Calculated properties

## Ba2Cu2HfSe4S (Cm)
MACE-MPA-0 (machine-learned potential) results
volume: 25.3 Å³ per atom

## Ta3Y2S6 (R32)
PET-MAD-S 1.6 (machine-learned potential) results
volume: 19.0 Å³ per atom

## Sn3PbSi2 (Imm2)
GGA-PBEsol results
volume: 30.3 Å³ per atom

## Na4NiCr3Se8 (R-3m)
r2SCAN meta-GGA results
volume: 20.4 Å³ per atom

## ordered IrGe0.4Si0.6 (P2/m), at 4.5 GPa
GGA-PBEsol results
volume: 13.5 Å³ per atom

## ZrRuNiSi2 (I-4m2)
SevenNet-0 (machine-learned potential) results
volume: 14.8 Å³ per atom

## ThCr2Si2-type SrCo2Si2 (I4/mmm)
MACE-MPA-0 (machine-learned potential) results
volume: 16.8 Å³ per atom

## Rb3AgI4 (Cmmm)
r2SCAN meta-GGA results
volume: 45.6 Å³ per atom

## SrTiTeO6 (P312)
r2SCAN meta-GGA results
volume: 13.9 Å³ per atom

## potassium yttrium tetrafluoride (P4/mmm)
r2SCAN meta-GGA results
volume: 15.2 Å³ per atom
observed: KYF4 (P32): volume = 15.83 Å³/atom (293 K, diffraction)

## NbTe2Br2 (P-1), +1.5% biaxial strain in the (001) plane
r²SCAN+D3(BJ) results
volume: 30.1 Å³ per atom

## C2H8Li2N10O3 (P-1)
r²SCAN+rVV10 results
volume: 9.0 Å³ per atom
observed: volume = 9.37 Å³/atom (100 K, diffraction)

## TaPd (P4/nmm)
HISS results
volume: 16.2 Å³ per atom

## Sr4As3 (Pbam)
r²SCAN+rVV10 results
volume: 30.3 Å³ per atom
observed: volume = 30.46 Å³/atom (diffraction)

## ordered Mo0.5W0.5 (P4/nmm), 4 + 4 superlattice
r2SCAN meta-GGA results
volume: 15.8 Å³ per atom

## Ni3Sb (I4/mmm)
PET-OMat-S (machine-learned potential) results
volume: 12.9 Å³ per atom
observed: Ni3Sb (Pmmn): volume = 13.02 Å³/atom (diffraction)

## Ca2MnGaS5 (Cmc21)
r2SCAN meta-GGA results
volume: 20.9 Å³ per atom

## Na2CuBr4 (C2/m)
r²SCAN+U+rVV10 results
volume: 27.1 Å³ per atom

## BaMgH3F (Cmcm)
r2SCAN meta-GGA results
volume: 13.4 Å³ per atom

## Hf3SSe5 (P31m)
r²SCAN+D3(BJ) results
volume: 24.7 Å³ per atom

## Zr3Fe8Ga (P3m1)
r2SCAN meta-GGA results
volume: 14.4 Å³ per atom

## Ti8Ru3Ag (P4/mmm)
GGA-PBEsol results
volume: 15.3 Å³ per atom

## Y2TaGeC2 (P63/mmc)
r2SCAN meta-GGA results
volume: 16.5 Å³ per atom

## CoPt (Pmma)
MACE-MPA-0 (machine-learned potential) results
volume: 13.5 Å³ per atom
observed: CoPt (P4/mmm): volume = 13.34 Å³/atom (diffraction)

## Y3NiSn3 (C2/m)
r²SCAN+rVV10 results
volume: 24.2 Å³ per atom

## TiNb4Se8 (P63/mmc)
r²SCAN+rVV10 results
volume: 20.6 Å³ per atom

## CsTlIn2I4 (P2/m), +0.5% uniaxial strain along [010]
SevenNet-l3i5 (machine-learned potential) results
volume: 47.9 Å³ per atom

## MoSSe (Cm)
HSE06+D3(BJ) results
volume: 17.7 Å³ per atom

## NaLiMgSiTe4 (I-4)
r2SCAN meta-GGA results
volume: 32.3 Å³ per atom

## InGa2 (I4/mmm)
r²SCAN+SOC results
volume: 20.7 Å³ per atom

## langasite-type La3Ga5SnO14
r2SCAN meta-GGA results
volume: 13.3 Å³ per atom
observed: volume = 13.19 Å³/atom (diffraction)

## C2Ge7Si3 (P3m1)
DFT-LDA results
volume: 17.8 Å³ per atom